Simulation summary

Cu4Bi4S9 in Pnma / DFT (r2SCAN) / average net Bader charge per Bi atom: 1.31 e / average net Bader charge per Cu atom: 0.53 e / average net Bader charge per S atom: -0.82 e
TlSn3Te4 in Cmmm / r2SCAN, for the best-conducting or the mean polarisation (remark: above a zero of ε1 at 0.79 eV that is too damped to count) / lowest plasmon energy (best-conducting or mean polarization): 14.52 eV
Zn2HfY in P4/mmm / DFT-PBEsol / elastic tensor component C13: 76.49 GPa / elastic tensor component C33: 128.1 GPa / elastic tensor component C44: 62.76 GPa / polarization-averaged intraband plasma energy: 3.073 eV / Drude plasma frequency for light polarized in the basal plane: 3.434 eV / Drude plasma energy ħω_p along the c axis: 2.178 eV
In5AgTe8 in P-42m / hybrid DFT (HSE06) / calculated smallest direct gap: 1.13 eV / calculated band-gap energy (incl. SOC): 0.92 eV / density: 5.62 g/cm3 / formation energy with respect to competing phases: -1 meV atom⁻¹; vs expt.: band gap 1.11 eV (optical); In5AgTe8 (alloy, I-42m): band gap 0.99 eV (UV-vis absorption)